r²SCAN gives Au2BaCu3 (P6/mmm, no. 191) a B_0 of 88 GPa. r²SCAN gives AlCe2CrO6 (Fm-3m, no. 225) a B_0 of 208 GPa. PET-OMAD-S (machine-learned potential) predicts that In2AlSb3 (P3m1) has a B_0 of 46 GPa. r²SCAN predicts that BRhW (Cmcm, no. 63) (treated as non-magnetic) has a B_0 of 314 GPa. LDA predicts that SiSn (P63mc) has a B_0 of 66 GPa. r2SCAN+rVV10 predicts that zinc cyanamide (I-42d, no. 122) has a B_0 of 81 GPa. MACE-MPA-0 (machine-learned potential) gives CMoSiTi (P6_3mc, no. 186) a B_0 of 166 GPa. r²SCAN predicts that C2RhU2 (I4/mmm, no. 139) has a B_0 of 165 GPa. GGA-PBEsol gives Mg3STe2 (I-4m2, no. 119) a B_0 of 42 GPa. r²SCAN gives Au2GeLaSi (I4mm, no. 107) a B_0 of 107 GPa. GGA-PBEsol gives C2TaZr (P4/mmm, no. 123) a B_0 of 289 GPa. PET-OMAD-S (machine-learned potential) gives Ag2AlGaSe4 (I-4, no. 82) a B_0 of 58 GPa. r²SCAN gives GdIr3BeB (P63/mmc) a B_0 of 232 GPa. GGA-PBEsol gives GeNbSi3W (P4mm, no. 99) a B_0 of 198 GPa. GGA-PBEsol gives cubic zinc telluride a B_0 of 51 GPa. In the lab, it shows a bulk modulus of 51 GPa. r²SCAN predicts that BCeNi4 (P6/mmm, no. 191) has a B_0 of 170 GPa. GGA-PBEsol gives AlBN2 (P3m1) a B_0 of 252 GPa. LDA predicts that Li5Mg3 (Cmmm, no. 65) has a B_0 of 25 GPa. PBE+D3(BJ) predicts that Janus SSeSn (+3% isotropic strain within the (0001) plane) has a B_0 of 32 GPa. GGA-PBEsol gives L12 Pt3Sn (Pm-3m) a B_0 of 231 GPa. r²SCAN predicts that Mg2RuB2 (Immm) has a B_0 of 155 GPa. GGA-PBEsol gives AlCuPt (P3m1, no. 156) a B_0 of 171 GPa. r²SCAN predicts that CdAu2O4 (I41/a) has a B_0 of 123 GPa. PET-OMAD-S (machine-learned potential) gives GeSi2 (P3m1, no. 156) a B_0 of 80 GPa.